Simulation summary

BaCu3InS4 (Ama2), Al substituting for In, 1 in 4
functional: OFR2
calculated widest gap in the density of states around E_F: 1.001 eV
calculated occupied-unoccupied gap: 1.001 eV
experiment: undoped BaCu3InS4 (Ama2): band gap = 2.02 eV (UV-vis diffuse reflectance)

CsAmS2 (R-3m)
functional: r2SCAN+rVV10
unsigned quadrupole coupling constant (QCC) of S: 1.69 MHz
position of the highest-frequency peak in the sulfur NQR spectrum: 0.846 MHz

Y3Rh2Pd (P4/mmm, tetragonal)
functional: r2SCAN meta-GGA
real part of the dielectric constant at a wavelength of 633 nm: -5.4
imaginary part of the dielectric constant at a wavelength of 633 nm: 9.5

KLuO2 (R-3m, rhombohedral), at 300 K
functional: r2SCAN meta-GGA
κ-weighted median phonon group velocity for transport along the most conductive direction: 2.3 km s⁻¹
median lifetime of phonons carrying heat along the best-conducting direction: 9.6 ps

Cu2In2O5 (Pna21)
functional: r2SCAN and HSE06
remark: signs depend on the cell's orientation
piezoelectric stress constant (e15): 0.00 C m⁻²
piezoelectric stress constant (e24): 0.01 C m⁻²
piezoelectric stress constant (e31): -0.11 C m⁻²
piezoelectric stress constant (e32): -0.04 C m⁻²
piezoelectric stress constant (e33): -0.04 C m⁻²

Ti2CrIr (P4/mmm, tetragonal)
functional: r2SCAN meta-GGA
unscreened free-electron (Drude) plasma energy: 3.99 eV
minimum unscreened ħω_p over polarizations: 3.52 eV
lowest plasmon excitation energy: 14.28 eV
α_s (opaque sample): 44 %
fraction of daylight transmitted by a 10-nm-thick film: 17 %
bandwidth of hyperbolic dispersion: 0.00 eV

BaZr2O5 (C2/m, monoclinic), hole transport
functional: HSE06 + spin-orbit coupling
Seebeck coefficient at 600 K and a carrier concentration of 1e+18 cm⁻³: 710 μV K⁻¹
Seebeck coefficient at 600 K and a carrier concentration of 1e+19 cm⁻³: 511 μV K⁻¹
Seebeck coefficient at 600 K and a carrier concentration of 1e+20 cm⁻³: 313 μV K⁻¹
Seebeck coefficient at 600 K and a carrier concentration of 1e+21 cm⁻³: 118 μV K⁻¹

A15 Cr3Ge, -1.5% biaxial strain in the (111) plane
functional: CHGNet 0.3.0 (machine-learned potential)
volume per atom: 12.0 Å3/atom

CaInAlGe2 (P3m1, trigonal)
functional: DFT (PBEsol)
DOS within ~0.2 eV of E_F: 0.130 states/eV per atom
isotropic shear modulus μ (Hill approximation): 31.78 GPa
Young's modulus E in the Hill approximation: 79.91 GPa
elastic stiffness constant C11: 110.8 GPa
elastic stiffness constant C12: 41.21 GPa
elastic stiffness constant C13: 29.62 GPa

Cs2LiLaI6 (P-3m1, trigonal)
functional: r2SCAN+rVV10 shifted to the HSE06 gap
static index of refraction (electronic only): 1.95
optical dielectric constant: 3.80
optical constant n at 589 nm: 2.02
long-wavelength birefringence: 0.014
birefringence (λ = 589 nm): 0.016
Abbe no.: 18

C12H18Dy2N2NiO20 (P-1)
functional: r2SCAN+U+rVV10
effective DOS N_v (T = 300 K): 4.7e+20 per cm³
VB1–VB2 splitting in the spin channel of the VBM: 0.45 eV
energy separation between the spin-up and spin-down valence-band maxima: 0.55 eV

Y3Co3Ga8 (Immm, orthorhombic)
functional: r2SCAN meta-GGA
volume per atom: 17.0 Å3/atom

Ti6Pt7Al16 (110) (Fm-3m, cubic), Ti2Al2-terminated, with 2 Al beneath and, on the other side, Ti2Pt3Al8-terminated, with Ti2Al2 beneath
functional: r2SCAN meta-GGA
averaged surface energy E_surf: 1.72 J m⁻²
directionally averaged mean tensile surface stress f: 2.9 N/m

ordered SrTe0.8Se0.2 (I4/mmm, tetragonal), hole transport
functional: HSE06 + spin-orbit coupling
peak thermoelectric power factor per relaxation time at 300 K: 4.0 ×10¹⁰ W/(m K² s)
peak thermoelectric power factor per relaxation time at 600 K: 10 ×10¹⁰ W/(m K² s)
peak thermoelectric power factor per relaxation time at 900 K: 17 ×10¹⁰ W/(m K² s)

ZrMnP (Pnma)
functional: r2SCAN meta-GGA
thermal pressure coefficient along the a axis at 300 K: 4.8 MPa/K
∂P_b/∂T at constant strain at 300 K: 4.9 MPa/K
thermal pressure slope ∂P_th/∂T along c at 300 K: 4.5 MPa/K

LaNbGe (P4/nmm, tetragonal)
functional: PET-OMat-S (machine-learned potential)
formation energy from the elements: -0.56 eV per atom

alpha-NaAlO2 (R-3m)
functional: r2SCAN meta-GGA
bulk modulus divided by modulus of rigidity: 1.40
longitudinal speed of sound: 9.00 km s⁻¹
v_t: 5.44 km s⁻¹
average sound speed v_avg: 6.01 km s⁻¹
T_Debye: 849 K
minimum lattice contribution to the thermal conductivity: 2.5 W/mK

KAg2BiCl6 (R3)
functional: r2SCAN+rVV10
energy above hull (E_hull): 34 meV atom⁻¹
cohesive energy: 2.98 eV per atom
crystallographic density D_x: 4.12 g/cc
DFT+SOC formation energy: -1.170 eV per atom

PuHCl2 (R3m, rhombohedral)
functional: r2SCAN+rVV10 shifted to the HSE06 gap
lowest photon energy with direct absorption coefficient α_dir ≥ 1 μm⁻¹: 3.14 eV
calculated absorption edge offset above E_g: 0.17 eV
lowest photon energy with direct absorption coefficient α_dir ≥ 10 μm⁻¹: 3.20 eV
coefficient of direct absorption for 589 nm light: 0.00 per μm
photovoltaic efficiency limit of a 0.5 μm film from direct optical transitions: 3.0 %

AlSiCN (P3m1, trigonal)
functional: r2SCAN meta-GGA
remark: signs depend on the cell's orientation
optical-phonon contribution to the Pockels tensor element r33: -1.17 pm/V
optical-phonon contribution to the Pockels tensor element r22: -0.03 pm/V
optical-phonon contribution to the Pockels tensor element r13: 0.57 pm/V
optical-phonon contribution to the Pockels tensor element r51: 0.40 pm/V

NaAuP (C2/m)
functional: HSE06 hybrid DFT
calculated SOC-corrected band gap: 0.00 eV

CuAl4Si (R-3m, rhombohedral)
functional: revTPSS
DOS within ~0.2 eV of E_F: 0.312 states/eV per atom

Cu2HgSiTe3Se (Cm)
functional: HSE06 + spin-orbit coupling
Seebeck coefficient S of the undoped material in its most conductive direction at 300 K: 15 μV K⁻¹
Seebeck coefficient S of the undoped material in its most conductive direction at 600 K: -147 μV K⁻¹
Seebeck coefficient S of the undoped material in its most conductive direction at 900 K: -171 μV K⁻¹
undoped Seebeck coefficient along the second-best conducting direction at 300 K: -453 μV K⁻¹
undoped Seebeck coefficient along the second-best conducting direction at 600 K: -276 μV K⁻¹
undoped Seebeck coefficient along the second-best conducting direction at 900 K: -201 μV K⁻¹

Y4N2Te2S (C2/m, monoclinic), at 600 K
functional: r2SCAN meta-GGA
lattice thermal conductivity along the a axis within a single 100 nm grain: 1.7 W/mK
κ_L ∥ b (within one 100 nm grain): 2.3 W/mK
single-grain lattice thermal conductivity κ_l (c axis, 100 nm grain): 1.5 W/mK